Within r2SCAN+rVV10, Ga$_2$BaSb$_2$ in Pnma is found to have an energy of formation of -0.66 eV per atom.
Cl on the O site (Cl$_\text{O}$) in Au$_2$O$_3$ in Fdd2 (8a site (0, 0, 0.06), in equilibrium with the host's decomposition products) was studied in r2SCAN with HSE06 band edges, where its formation energy with Fermi level at valence band top (charge +1) equals 0.47 eV, its formation energy with Fermi level at valence band top (charge 0) equals 2.14 eV and its formation energy with Fermi level at valence band top (charge -1) equals 4.66 eV.
CoCaGe$_3$ in I4mm was studied in DFT (r2SCAN), where its mean interband ε2 from 800 to 2500 nm equals 41.
Within DFT-PBEsol, Cd2Zn3SSe4 in R3m (-4.5% biaxial strain in the (11-20) plane) is found to have a volume of 22.8 Å³ per atom.
Within DFT (r2SCAN), anatase TiO$_2$ (300 K) is found to have a median speed (heat carriers along the worst direction) of 2.8 km/s and a median lifetime (heat carriers along the worst direction) of 8.1 ps.
Ba3GeO in Imma was studied in r2SCAN+rVV10, where its energy above hull equals 0.0 meV/atom, its cohesive energy equals 4.28 eV/atom and its density equals 5.46 g/cm³.
Within DFT (r2SCAN), Pt$_2$PdMg$_4$ in R$\bar{3}$m is found to have an interband ε2 (0.5 eV) of 35, an interband ε2 (0.75 eV) of 60, an interband ε2 (1 eV) of 60, an interband ε2 (1.25 eV) of 35, an interband ε2 (1.5 eV) of 20 and an interband ε2 (2 eV) of 14.
Within DFT-PBEsol, MgS in F$\bar{4}$3m is found to have a volume of 22.5 Å³ per atom. Measurements on MgS (Fm-3m) find a volume of 17.61 Å³/atom (diffraction).